Within r2SCAN+U, trigonal Ag₂FeAlO₄ (space group P3̄m1) is found to have a shortest Al–O bond length of 1.95 Å, a shortest Fe–O bond length of 2.01 Å and a shortest Ag–O bond length of 2.09 Å.
D024 ZrPd₃(0001) (d_slab = 16.1 Å) was studied in DFT (PBEsol), where its E_surf equals 1.90 J m⁻².
Within r2SCAN meta-GGA, Sc2Ga3 (space group Fdd2) (remark: metallic, and in good metals electrons carry most of the heat) is found to have a Pugh's ductility index (B/G) of 1.66, a longitudinal sound velocity of 5.43 km/s, a S-wave velocity V_S of 3.13 km/s, a mean acoustic wave velocity of 3.48 km/s, a T_D of 393 K and a theoretical minimum κ_L of 0.94 W/m·K.
monoclinic Zr₂Fe (space group C2/m) was studied in r2SCAN meta-GGA, where its average Zr Bader charge equals 0.83 e and its average Fe Bader charge equals -1.65 e.
rhombohedral Zr₃V₃N₄ (space group R32) was studied in SG4, where its ΔH_f equals -1.24 eV/atom.
Within r2SCAN meta-GGA, mayenite electride (Ca₆Al₇O₁₆) (600 K) is found to have a 100 × F_cubic/F_harmonic at classical thermal displacements of 23, a four-phonon percentage of the total scattering rate of heat-carrying phonons of 7 and a percentage contribution of tunneling to thermal conductivity of 37.
monoclinic Zr₂TiPd₄P₄ (space group Pm) was studied in r2SCAN meta-GGA, where its mean Bader basin volume V_Bader of Zr equals 13.1 Å³, its mean Bader basin volume V_Bader of Ti equals 10.2 Å³, its mean Bader basin volume V_Bader of Pd equals 17.2 Å³ and its mean Bader basin volume V_Bader of P equals 18.5 Å³.
Hf9Pd11 (space group I4/m) was studied in r2SCAN meta-GGA, where its ΔH_f equals -0.69 eV/atom.
Within HSE06+SOC, electron carriers in hexagonal HfAuGa (space group P6̄m2) is found to have a peak relaxation-time-normalized power factor at room temperature of 2.6 ×10¹⁰ W/(m K² s), a peak relaxation-time-normalized power factor at 600 K of 5.2 ×10¹⁰ W/(m K² s) and a peak relaxation-time-normalized power factor at 900 K of 5.6 ×10¹⁰ W/(m K² s).
Ti2Rh3Al (space group P-3m1) was studied in r2SCAN meta-GGA, where its Ti 3d partial density of states at the Fermi level per eV per Ti atom equals 1.06, its Rh 4d partial density of states at the Fermi level per eV per Rh atom equals 0.66 and its Al 3p partial density of states at the Fermi level per eV per Al atom equals 0.26.
triclinic Pd₇PtAu₄ (space group P1̄) was studied in r2SCAN meta-GGA, where its number of electrons in occupied 4d states per Pd atom equals 9.3, its mean energy of the filled palladium 4d states measured from the Fermi level equals -2.19 eV, its number of electrons in occupied 5d states per Pt atom equals 9.0, its mean energy of the filled platinum 5d states measured from the Fermi level equals -2.66 eV, its number of electrons in occupied 5d states per Au atom equals 9.7 and its mean energy of the filled gold 5d states measured from the Fermi level equals -3.93 eV.
P-3m1 NiTe2(0001) on P-3m1 MgBr2(0001) was studied in r2SCAN+rVV10 (remark: this method failed a lab check: work of separation), where its separation work equals 0.25 J m⁻².
monoclinic LaBiSbO₆ (space group P2/c) was studied in r2SCAN+rVV10, where its ΔH_f equals -2.07 eV/atom.
Within r2SCAN with HSE06 band edges, the S self-interstitial in orthorhombic Y₂ZnS₄ (space group Pnma) (defect formation energy minimized over growth conditions) (remark: further charges may be stable) is found to have a formation energy in the +4 charge state with the Fermi level at the valence band maximum of -0.51 eV, a formation energy in the +3 charge state with the Fermi level at the valence band maximum of -0.30 eV, a formation energy in the +2 charge state with the Fermi level at the valence band maximum of -0.09 eV, a formation energy in the +1 charge state with the Fermi level at the valence band maximum of 0.39 eV, a formation energy in the 0 charge state with the Fermi level at the valence band maximum of 0.85 eV and a formation energy in the -2 charge state with the Fermi level at the valence band maximum of 5.19 eV.
Within r2SCAN meta-GGA, Y3MgRhIr2In2 (space group Amm2) is found to have a bulk modulus B_0 of 107 GPa.
tetragonal Bi₂O₂ICl (space group P4mm) was studied in r2SCAN+rVV10 shifted to the HSE06 gap, where its theoretical onset–gap separation (E_onset − E_gap) equals 0.77 eV, its energy at which direct absorption first reaches 10 per micrometre equals 3.93 eV, its coefficient of direct absorption for 589 nm light equals 0.00 per μm and its limiting efficiency of a 0.5-micrometre-thick solar cell based on the direct absorption spectrum equals 2.9 %.
Within r2SCAN with HSE06 band edges, a S vacancy in orthorhombic MgAl₂S₄ (space group Pnma) (Wyckoff 8d, x = 0.16, y = 0.5, z = 0.24) (remark: further charges may be stable) is found to have a zero-phonon line (ZPL) for hole capture at q = 0 of 2.34 eV, a reorganisation energy λ for hole capture by a centre of charge 0 of 0.99 eV, a mean phonon energy ħω for hole capture at q = 0 of 37 meV, a lower bound on the Huang–Rhys factor S for hole capture in charge state 0 of 26.7, a classical activation energy for non-radiative capture of a hole by the defect with charge 0 of 0.46 eV and a PL peak position for radiative hole capture by the 0 charge state of 1.35 eV.
hexagonal AgCuGa₂O₄ (space group P6̄m2) was studied in r2SCAN meta-GGA, where its elastic tensor component C11 equals 260 GPa, its elastic tensor component C12 equals 93.4 GPa, its elastic tensor component C13 equals 91.8 GPa, its elastic tensor component C33 equals 479 GPa and its elastic tensor component C44 equals 18.8 GPa.
Within r2SCANh, trirutile ZnTa₂O₆ is found to have a mean atomic volume of 11.4 Å3/atom. In experiments on ZnTa2O6 (Pbcn), the volume is 11.32 Å³/atom (diffraction).
Within r2SCAN+rVV10, MgInTe2 (space group R-3m) is found to have a ħω_p of 3.95 eV, an rms electron group velocity at E_F of 8.12 ×10⁵ m/s, a ρ_0λ product of 25.9 ×10⁻¹⁶ Ω m², an ω_p,min of 3.88 eV, a plasma frequency along the direction where it is highest of 4.09 eV and a ρ × λ (best axis) of 24.0 ×10⁻¹⁶ Ω m².
Pd6Ag5S (space group Immm) was studied in r2SCAN meta-GGA, where its Pd 4d partial density of states at the Fermi level per eV per Pd atom equals 0.34, its Ag 4d partial density of states at the Fermi level per eV per Ag atom equals 0.051 and its S 3p partial density of states at the Fermi level per eV per S atom equals 0.70.
Within HSE06 hybrid DFT, a Ge dopant on a Nb site in a-Nb₂₈.₅₇O₇₁.₄₃ (arithmetic mean over sites) (remark: this method failed its lab check; a learned potential made the glass) is found to have a (0/-) defect level above the top of the valence band of 1.14 eV, a (0/-) defect level below the bottom of the conduction band of 3.17 eV, a (-/3-) defect level above the top of the valence band of 3.88 eV and a (-/3-) defect level below the bottom of the conduction band of 0.44 eV.
PuAlB4 (space group Pbam) was studied in r2SCAN meta-GGA, where its average Pu Bader charge equals 1.37 e, its average Al Bader charge equals 2.17 e and its average B Bader charge equals -0.88 e.
Pt substituting for Ru in FeSi-type RuSi (space group P213) (1 in 16) was studied in mBEEF (remark: doubtful: the moment doesn't fit the electron count, so bands are partly filled on this k-mesh), where its total spin magnetic moment of the cell equals 0.961 μB and its highest spin moment of any atom equals 0.122 μB.